Computed values

1. Ga2S3 (gallium(III) sulfide) [R-3m, no. 166], n-type conduction: HSE06 + spin-orbit coupling thermoelectric power (TEP) at 900 K with doping of 1e+18 per cubic centimetre -514 μV K⁻¹, thermoelectric power (TEP) at 900 K with doping of 1e+19 per cubic centimetre -387 μV K⁻¹, thermoelectric power (TEP) at 900 K with doping of 1e+20 per cubic centimetre -202 μV K⁻¹, thermoelectric power (TEP) at 900 K with doping of 1e+21 per cubic centimetre -72 μV K⁻¹
2. GaC4N2H4Cl3 [C2/c, no. 15], n-type conduction: HSE06 + spin-orbit coupling maximum power factor per unit relaxation time (PF/τ) at room temperature 6.7 ×10¹⁰ W/(m K² s), maximum power factor per unit relaxation time (PF/τ) at 600 K 7.7 ×10¹⁰ W/(m K² s), maximum power factor per unit relaxation time (PF/τ) at 900 K 6.9 ×10¹⁰ W/(m K² s)
3. Ca1 Ni1 Si2 [Cmcm, no. 63]: DFT-PBEsol total magnetic moment per atom 0.00 μB/atom
4. InRhF6 [R-3]: r²SCAN shifted to the HSE06 gap refractive index at 589 nm (E ⊥ c) 1.66, n (E ∥ c, λ = 589 nm) 1.68
5. TiOBr [Pmmn]: rVV10 volume 18.3 Å³/atom; vs observed: volume 18.77 Å³/atom (diffraction)
6. Fe1 Ge1 Mo1 O6 [P42nm, no. 102]: r²SCAN+U calculated minimum direct band gap 1.96 eV
7. Ag1 Al1 Ca1 Ga2 [I-4m2, no. 119]: DFT-r2SCAN Ca 3d PDOS at EF (states/eV/Ca atom) 0.32, Ag 4d PDOS at EF (states/eV/Ag atom) 0.087, Ga 4s PDOS at EF (states/eV/Ga atom) 0.026, Ga 4p PDOS at EF (states/eV/Ga atom) 0.47, Al 3p PDOS at EF (states/eV/Al atom) 0.24
8. CaB3O3(OH)5·4H2O [P21/c]: HSEsol calculated electronic band gap 6.92 eV
9. Fe1 Na1 O8 Se2 [C2/m, no. 12], absolute temperature 300 K: r²SCAN+U κph ∥ a 1.7 W/m·K, lattice thermal conductivity along the b axis 3.0 W/m·K, phonon thermal conductivity parallel to c 1.1 W/m·K
10. MnPd3O8 [R-3m]: DFT-r2SCAN √⟨u²⟩ per Cartesian component for Mn at 0 K 0.036 angstrom, √⟨u²⟩ per Cartesian component for Pd at 0 K 0.030 angstrom, √⟨u²⟩ per Cartesian component for O at 0 K 0.051 angstrom
11. Ir1 Li4 O6 Pd1 [C2, no. 5]: DFT-r2SCAN volume 9.2 Å³/atom
12. Al5 Mn1 Ni2 Ti2 [P4/mbm, no. 127]: DFT-r2SCAN electric field gradient Vzz at Ti -4.27 ×10²¹ V/m², η of the EFG at Ti 0.52, magnitude of the Ti quadrupole coupling constant 25.5 MHz, highest-frequency Ti NQR line 5.31 MHz, electric field gradient Vzz at Mn 1.26 ×10²¹ V/m², η of the EFG at Mn 0.00
13. 4H-SiC covered by a-B0.6Nb0.4O1.9: r²SCAN with hybrid band edges (remark: a learned potential made the glass) hole barrier height 2.639 eV
14. Ti2Pd2In [P4/mbm]: DFT-r2SCAN volumetric mass density 8.30 g/cm³, signed distance to the hull of all other phases (positive above) 8 meV atom⁻¹, E_coh 4.52 eV/atom, DOS at EF 0.71 per eV per atom
15. Tb2S3 [Pnma], at 600 K: DFT-r2SCAN median velocity of phonons carrying heat along the worst-conducting direction 1.8 km/s, median relaxation time of heat-carrying phonons along the lowest-κ direction 5.9 ps
16. Au2 Ge1 Se4 Sr1 [I222, no. 23]: r²SCAN+rVV10 electric field gradient Vzz at Sr -5.34 ×10²¹ V/m², η of the EFG at Sr 0.32, magnitude of the Sr quadrupole coupling constant 39.4 MHz, highest-frequency Sr NQR line 6.51 MHz, electric field gradient Vzz at Ge 0.52 ×10²¹ V/m²
17. Al1 V1 Zr1 [Imma, no. 74]: DFT-r2SCAN average volume of zirconium atoms by Bader partitioning 17.4 Å3, average volume of vanadium atoms by Bader partitioning 16.7 Å3, average volume of aluminum atoms by Bader partitioning 19.5 Å3
18. Li4 O6 Sn1 Ti1 [C2, no. 5]: DFT-HSE06 calculated electronic band gap 4.95 eV
19. Sr12Fe8O27 [P-1]: r²SCAN+U C44 73.3 GPa, C55 73.6 GPa, C66 92.0 GPa, C14 0.0 GPa, C15 -0.2 GPa, C16 -0.7 GPa
20. Ag6 As1 P1 S8 [Pm, no. 6]: PET-MAD-S 1.6 (machine-learned potential) S-wave velocity of the polycrystalline material 1.726 km/s, θD^el 207.2 K
21. BaSnF6 (barium hexafluorostannate) [R-3, no. 148], O_F defect: r²SCAN with HSE06 band edges E(2+/1+) - E_VBM 1.21 eV, E_CBM - E(2+/1+) 6.63 eV, E(1+/0) - E_VBM 1.86 eV, E_CBM - E(1+/0) 5.99 eV, E(0/1−) - E_VBM 4.56 eV, E_CBM - E(0/1−) 3.29 eV
22. beta-erbium disilicate, n-type conduction: DFT-HSE06 thermoelectric power (TEP) at room temperature with doping of 1e+18 per cubic centimetre -401 μV K⁻¹, thermoelectric power (TEP) at room temperature with doping of 1e+19 per cubic centimetre -211 μV K⁻¹, thermoelectric power (TEP) at room temperature with doping of 1e+20 per cubic centimetre -68 μV K⁻¹
23. Rb1 S2 Sm1 [R-3m, no. 166]: r²SCAN+rVV10 shifted to the HSE06 gap (remark: 4f levels left out) direct absorption onset at α = 1 μm⁻¹ 3.72 eV, calculated offset of the absorption onset above the band gap 0.58 eV, direct absorption onset at α = 10 μm⁻¹ 3.80 eV, 589 nm absorption coefficient due to k-conserving transitions 0.00 per μm, ideal solar cell efficiency for a 0.5 μm thick absorber with direct absorption only 0.4 %
24. As2 Cl1 O4 Y1 [P4212, no. 90]: r²SCAN shifted to the HSE06 gap refractive index at 589 nm (E ⊥ c) 2.17, n (E ∥ c, λ = 589 nm) 2.10
25. In1 S6 Y3 [Pnnm, no. 58]: r²SCAN shifted to the HSE06 gap calculated offset of the absorption onset above the band gap 0.60 eV, direct absorption onset at α = 10 μm⁻¹ 3.42 eV, 589 nm absorption coefficient due to k-conserving transitions 0.16 per μm, ideal solar cell efficiency for a 0.5 μm thick absorber with direct absorption only 12.2 %
26. C2 Hf1 Zr1 [P4/mmm, no. 123], absolute temperature 300 K: DFT-r2SCAN median MFP of heat-carrying phonons 74 nm, median phonon group velocity (heat-carrying modes) 3.3 km/s, median phonon scattering time for heat-carrying modes 25 ps
27. Li1 Ru1 Si1 Ta1 [F-43m, no. 216]: DFT-r2SCAN energy above the ground-state hull 0.0 meV atom⁻¹, E_coh 5.67 eV/atom, volumetric mass density 9.71 g/cm³, formation enthalpy with spin-orbit coupling -0.542 eV/atom
28. Al4S2TeSe3 [P1]: SCAN+rVV10 harmonic mean of the directional hole effective masses 1.136 m0, mixing enthalpy with respect to Imm2 Al2SSe2 and Imm2 Al2STe2 11.72 meV atom⁻¹
29. Cl3 K1 Ti1 [P1, no. 1]: DFT-HSE06 magnitude of the largest Ti magnetic moment within atomic spheres 1.51 Bohr magnetons
30. Ag2 Ga1 Se4 Te1 [P1, no. 1]: r²SCAN+rVV10 electric field gradient Vzz at Ga 1.71 ×10²¹ V/m², η of the EFG at Ga 0.42, magnitude of the Ga quadrupole coupling constant 7.06 MHz, highest-frequency Ga NQR line 3.63 MHz, electric field gradient Vzz at Te -68.1 ×10²¹ V/m², η of the EFG at Te 0.19
31. Sb2 Si1 Ti5 [I4/mcm, no. 140]: DFT-r2SCAN Ti 3d orbital occupancy per atom 3.1, occupied Ti 3d band centre relative to EF -1.60 eV, Si 3p orbital occupancy per atom 3.1, occupied Si 3p band centre relative to EF -3.67 eV, Sb 5s orbital occupancy per atom 1.5, occupied Sb 5s band centre relative to EF -10.51 eV
32. monoclinic hafnium oxide, (Ta_Hf–Ca_Hf) defect complex: DFT-HSE06 (remark: the host may rearrange around Ca_Hf–Ta_Hf(+1)) spin magnetic moment in the +1 charge state 0 Bohr magnetons